Formula	Symmetry	System	expt.	Functional	Remark	Result
cubic CdSe (110)/CaO (100) junction	-	-	-	r2SCAN+rVV10	-	work of separation 0.42 J/m²; shortest distance across the interface 2.28 Å; interfacial dipole 1.57 eV
Al6Ga2Ni	Immm, orthorhombic	-	-	r²SCAN	-	color coordinate L* 83; colour parameter a* -4; CIELAB yellow-blue coordinate b* -9; chroma in the CIE L*a*b* colour space 9
MnMo (311)	Fd-3m, cubic	-	-	r²SCAN	-	work function 4.02 eV
Al2BaCa2Ga2	R-3m, rhombohedral	-	-	r²SCAN	-	Ca NQCC (absolute value) 1.98 MHz; frequency of the uppermost Ca NQR line 0.425 MHz; Ga-site Vzz 1.43 ×10²¹ V/m²; EFG asymmetry parameter η at the Ga site 0.00; Ga NQCC (absolute value) 5.89 MHz; frequency of the uppermost Ga NQR line 2.95 MHz
Ba3CuTa2O9	C2/m	-	-	HSE06	-	largest magnitude of the magnetisation integrated over one Cu-centred atomic sphere 0.79 μ_B
As2O8Pd3	P-1, triclinic	-	-	r²SCAN	-	distance to the convex hull 72 meV per atom; atomization energy per atom 4.00 eV/atom; mass density 5.36 g/cc
RbLuS2	R-3m	-	-	r2SCAN+rVV10	-	formation enthalpy -2.13 eV/atom
Cd2Ga2O5	R3m, rhombohedral	-	-	HSE06	-	theoretical lowest direct band-gap energy E_dir 1.471 eV; direction-averaged hole mass mh (harmonic mean) 1.785 m_e
CuSe4Ti2	C2/m, monoclinic	-	-	r²SCAN	-	bulk modulus B 66 GPa
O6PbSiTe	P312, trigonal	-	-	DD-PBE0	-	theoretical lowest direct band-gap energy E_dir 4.764 eV
Ba2Au3Ga6	P-62m	-	-	r²SCAN	-	plasma frequency ωp 3.58 eV; rms electron group velocity at EF 5.00 ×10⁵ m/s; resistivity–mean free path product (ρλ) 21.0 ×10⁻¹⁶ Ω m²; minimum unscreened plasma frequency 3.17 eV; maximum plasma frequency 4.28 eV; ρ0λ along the best axis 12.7 ×10⁻¹⁶ Ω m²
BeMn3Se4	R3m	on the lattice of BeZn3Se4	-	LDA	-	N(E) within ~0.2 eV of EF 0.648 states/eV per atom; near-EF spin polarization -30.37 %; highest spin magnetic moment among all atomic sites 3.950 μ_B
Ti3ZnN	Cmcm	neutral N vacancy	-	r²SCAN	-	M_tot(with vacancy) − M_tot(pristine) 0.00 μ_B
Cl6Rb2Zr	R-3, rhombohedral	+2.4% biaxial strain in the (11-20) plane	-	PET-MAD-S 1.6+D3(BJ) (machine-learned potential)	-	lowest q = 0 optical phonon frequency ν_opt (minus sign if imaginary) 16.77 cm⁻¹
PbCl2-type ThS2	Pnma	-	-	r²SCAN	-	wavenumber ν̃ of the most intense IR line 147 cm⁻¹; integrated intensity of the strongest infrared absorption band 578 km/mol; ΣI_IR 1928 km/mol; largest ωLO among the polar modes 343 cm⁻¹
Fe15Mn2Sc2	R-3m, rhombohedral	-	-	r²SCAN	-	Sc 3d partial density of states at the Fermi level per eV per Sc atom 0.43; Mn 3d partial density of states at the Fermi level per eV per Mn atom 0.63; Fe 3d partial density of states at the Fermi level per eV per Fe atom 0.59
tetragonal HfO2 (001)/WN (10-12) junction, which rearranged	-	-	-	r2SCAN+rVV10	this method missed its lab check	bulk static dielectric constant of the film material along the film normal 16.9; bulk high-frequency dielectric constant of the film material along the film normal 4.48
O4Tl2W	P-3m1, trigonal	-	-	HSE06	-	theoretical Eg (direct) 4.24 eV
Cr4InMnSe8	F-43m, cubic	-	-	r²SCAN	-	magnetic moment 1.28 μB/atom
Br6Mg2Ni	C2/m, monoclinic	-	-	r2SCAN+U+rVV10	-	atomic volume 25.6 Å^3/atom
Nb5Ir4Pd	P4/mmm	+1% uniaxial strain along [001]	-	r²SCAN	-	lattice constant a 2.843 Å; lattice constant c 19.78 Å; mass density 13.91 g/cc; mean nearest-neighbor separation 2.797 Å; shortest Ir–neighbor distance in the first coordination shell 2.775 Å; d_max from Ir to its first coordination shell 2.843 Å
Ga2S3	R-3c, rhombohedral	-	Ga2S3 (Cc): volume 21.34 Å³/atom (294 K, diffraction)	SevenNet-0 (machine-learned potential)	-	atomic volume 19.0 Å^3/atom
Ag2AlSe4Sr	I222, orthorhombic	-	-	r2SCAN+rVV10	metallic, and in good metals electrons carry most of the heat	Pugh ratio (K/G) 2.72; longitudinal speed of sound 3.74 km s⁻¹; shear wave velocity 1.86 km s⁻¹; average sound velocity 2.09 km s⁻¹; Debye temperature (ΘD) 215 K; lower limit of lattice thermal conductivity 0.50 W m-1 K-1
Na2O6RuTe	R3, rhombohedral	-	-	r²SCAN	-	mean Ru spin magnetic moment including the spin polarization it induces 2 μ_B
cubic O3Y2	Ia-3, cubic	Na incorporated on the Y sublattice (Na_Y), site 8a at 0 0 0	-	r2SCAN with HSE06 band edges	further charges may be stable	zero-phonon energy for electron capture at a centre of charge -1 4.14 eV; Franck-Condon shift dFC for capture of an electron by a center of charge -1 1.11 eV; avg. phonon energy (e⁻ capture at q = -1) 49 meV; S (Huang–Rhys, lower bound) for e⁻ capture at q = -1 22.8; classical nonradiative multiphonon (NMP) barrier for electron capture in charge state -1 2.05 eV; emission peak energy for radiative electron capture in charge state -1 3.02 eV
TaNiIrGa	I-4m2	-	-	r²SCAN	-	Ni NQCC (absolute value) 19.1 MHz; frequency of the uppermost Ni NQR line 9.55 MHz; Ga-site Vzz 4.97 ×10²¹ V/m²; EFG asymmetry parameter η at the Ga site 0.00; Ga NQCC (absolute value) 20.6 MHz; frequency of the uppermost Ga NQR line 10.3 MHz
IrRhV	Cmcm, orthorhombic	-	-	r²SCAN	-	formation enthalpy -0.43 eV/atom
Br2Eu7H12	P-6, hexagonal	-	-	r²SCAN	-	magnetic moment 2.33 μB/atom
Al7GaN8	Cm, monoclinic	-	-	r²SCAN	-	me* 0.31 m_e
CdTe (100)/Ba2ZnN2 (001) junction	-	-	-	r2SCAN+rVV10	-	work of separation 0.852 J/m²; shortest distance across the interface 2.13 Å; interfacial dipole 2.62 eV
P2Se	Pm, monoclinic	-	-	HSE06	-	theoretical band gap 1.41 eV
SrHg (100)/BaGeO3 (001) junction	-	-	-	r2SCAN+rVV10	this method failed a lab check: work of separation	work of separation 0.463 J/m²